PBE0@PBE predicts that rock-salt BaTe [Fm-3m] has a computed band gap E_g of 2.85 eV.
GW (G0W0@r²SCAN) predicts that hexagonal RhSeCl [P63mc] (start: r²SCAN) has a computed band gap E_g of 2.08 eV. In experiments on RhSeCl (P63mc), the band gap is 1.4 eV (powder, 295 K, transmission EELS onset).
r²SCANh gives Lu2O3 [R-3c] a computed band gap E_g of 5.59 eV. Experimentally, Lu2O3 (Ia-3) has a band gap of 5.5 eV.
HSE06 gives Zr2N2S [P-3m1] (+2% biaxial strain in the (0001) plane, other dimensions held) a computed band gap E_g of 1.49 eV. In the lab, Zr2N2S (P63/mmc) shows an optical gap of 2.9 eV (film, nanostructure, 99 nm, ellipsometry).